Simulation summary

| Formula | Space group | Case | Method | Remark | Result | experiment |
|---|---|---|---|---|---|---|
| antiperovskite Mn3IrN | Pm-3m | - | r2SCAN | - | shortest Mn–N bond length 1.96 Å; shortest Mn–Ir bond length 2.78 Å | - |
| NaMoIn2F6 | Fm-3m | - | HSE06 | without LO-TO splitting | ω_max(Γ) 525 cm-1 | - |
| Na2Al2O(BO3)2 | P-31c | - | r2SCAN | - | atomic volume 11.8 A^3/atom | volume 11.78 Å³/atom (diffraction) |
| CsBiMoSe5 | P4/nmm | - | r2SCAN | - | volumetric mass density 5.83 g/cm³; ΔE vs. competing phases 346 meV/atom; cohesive energy of the solid 3.06 eV/atom; DOS at the Fermi level 0.18 per eV per atom | - |
| Na/ZnTe(110) | - | - | r2SCAN | - | interfacial energy -2.95 J m⁻² | - |
| rutile GeO2 | P42/mnm | N on O's site | PBE0 | the host may rearrange around N_O(+4) | metastable ε(+4/+3) − Ev 0.85 eV | - |
| ZnAl4P4S | R3m | - | optB86b-vdW | doubtful: it includes the strain energy of another functional's geometry | formation energy from the elements -0.71 eV/atom | - |
| ZnGa2O4 (zinc gallate) | Imma | - | r2SCAN | - | centre of the most intense infrared absorption band 335 cm-1; IR intensity of the most intense mode 758 km/mol; total IR intensity 4506 km/mol; maximum polar LO phonon wavenumber 722 cm-1 | - |